[r2SCAN+rVV10] BaMnZnP (space group P4/nmm, No. 129): magnetization M = 0.00 μB/atom
[r²SCAN] CoRhSb₂ (space group P-3m1, No. 164): real dielectric function ε1(633 nm) = -2.9, imaginary part of the relative permittivity at 633 nm = 15
[r2SCAN+U] BaCuRuO5 (space group C2/c): free-carrier plasma frequency = 0.58 eV, root-mean-square Fermi velocity = 0.84 ×10⁵ m/s, ρλ = 141 ×10⁻¹⁶ Ω m², minimum plasma frequency = 0.43 eV, highest plasma frequency ωp in any direction = 0.73 eV, ρλ product along the best axis = 107 ×10⁻¹⁶ Ω m²
[r²SCAN] SrRhAl₃ (space group P4/nmm, No. 129): free-carrier plasma frequency = 3.14 eV, root-mean-square Fermi velocity = 4.21 ×10⁵ m/s, ρλ = 25.0 ×10⁻¹⁶ Ω m², minimum plasma frequency = 2.31 eV, highest plasma frequency ωp in any direction = 3.48 eV, ρλ product along the best axis = 21.6 ×10⁻¹⁶ Ω m²
[r²SCAN] scheelite NaReO₄, (101) surface plane: VBM depth below vacuum = 7.44 eV
[r²SCAN] Ba₃Te₄O₁₁ (space group P-1, No. 2), temp. 300 K: lattice thermal conductivity along the a axis = 0.85 W/mK, lattice thermal conductivity κl in the b direction = 0.68 W/mK, κL along c = 0.72 W/mK
[r2SCAN+rVV10] Ag₄NiTe₄ (space group P2₁/c, No. 14): volume = 22.9 A^3/atom
[r²SCAN] Y₃Si₅ON₉ (space group Pbcm, No. 57): G-modulus = 118 GPa, elastic modulus = 291 GPa
[HSE] SiGe (space group P21), 2 + 2 superlattice: calculated Eg = 1.17 eV; vs experiment: Si0.5Ge0.5 (alloy, amorphous): optical gap = 1.45 eV (film, hydrogenated a-Si,Ge:H, about 50 at.% Ge, glow discharge, Tauc plot)
[r²SCAN] ZrNiIrAl (space group F-43m, No. 216): calculated Eg = 0.18 eV
[r²SCAN] Ru (space group Fm-3m, No. 225): absorptive part of the interband relative permittivity at 0.5 eV = 39, absorptive part of the interband relative permittivity at 0.75 eV = 44, absorptive part of the interband relative permittivity at 1 eV = 54, absorptive part of the interband relative permittivity at 1.25 eV = 53, absorptive part of the interband relative permittivity at 1.5 eV = 45, absorptive part of the interband relative permittivity at 2 eV = 42
[PET-OMat-S (machine-learned potential)] Mo₃Se₂S₂ (space group C2/m, No. 12): compression modulus = 105 GPa
[PBEsol+DMFT] MnFe2Ni (space group R-3m): calculated Eg = 0.00 eV
[HSE06+D3] C₂₀H₁₄N₂ (space group P-1, No. 2): lattice parameter a = 5.705 Å, lattice parameter b = 8.853 Å, c-axis lattice parameter = 13.09 Å, density = 1.431 g cm⁻³, mean nearest-neighbor separation = 1.143 Å, smallest first-neighbour distance of carbon = 1.082 Å; vs experiment: a = 5.752, b = 8.88, c = 13.167 Å (single crystal, 296 K, single-crystal X-ray diffraction, on the paper's own axes)
[r2SCAN+rVV10] MgGeS₂ (space group P6₃mc, No. 186), in the MgSnS₂ lattice (remark: without LO-TO splitting): ω_max(Γ) = 365 1/cm
[MACE-MPA-0 (machine-learned potential)] Rb₃CdH₅ (space group I4/mcm, No. 140): ΔHf = -0.23 eV atom⁻¹